First-principles data

a (11-1)-oriented monoclinic LiSr₂AlC₄N₈ surface (No. 15) (LiAl-terminated, with 3 N beneath) was studied in r²SCAN, where its energy of occupied surface states above the valence band maximum equals 0.80 eV and its directionally averaged tensile surface stress equals -0.8 N/m.
cubic C(111) deposited on trigonal CaZn₂P₂(0001) was studied in r2SCAN+rVV10 with HSE06 band edges, where its conduction band offset of C with respect to CaZn₂P₂ equals 3.53 eV.
Within r²SCAN, TaNbWRu (F-43m) is found to have an unscreened free-electron (Drude) plasma energy of 3.97 eV, a lowest volume plasmon energy E_p of 15.66 eV, a plasmonic FOM (−Re ε/Im ε) at 633 nm of 0.23, a total solar absorptance of an opaque surface of 36 %, a VLT (10 nm film) of 12 % and a ⟨ε_2^inter⟩ (800–2500 nm) of 47.
Within r²SCAN, tetragonal Al₄Rh₅Zr (No. 123) is found to have a K_0 of 206 GPa.
RbInUCl6 (P-31c) was studied in r2SCAN+U, where its magnetization equals 0.070 T.
Within r2SCAN and HSE06, orthorhombic PdAg₂F₅ (No. 71) is found to have a frequency of the most intense IR-active phonon of 523 cm^-1, an integrated intensity of the strongest infrared absorption band of 500 km/mol, a sum of IR intensities of 1612 km/mol and a highest longitudinal-optic (LO) polar mode frequency of 568 cm^-1.
monoclinic SrTlO₂Cl (No. 11) was studied in r²SCAN, where its conduction-band density-of-states effective mass equals 0.68 m0, its conduction-band effective DOS at 300 K equals 1.4e+19 cm⁻³, its CB1–CB2 separation equals 1.42 eV, its hole effective mass m_h* equals 4.7 m0, its hole density-of-states effective mass equals 13 m0 and its effective DOS N_v (T = 300 K) equals 1.1e+21 cm⁻³.
Within TM, wolframite TaInO₄ is found to have an atomic volume of 12 Å³ per atom. Experiment gives TaInO4 (P2/c) a volume of 11.98 Å³/atom (diffraction).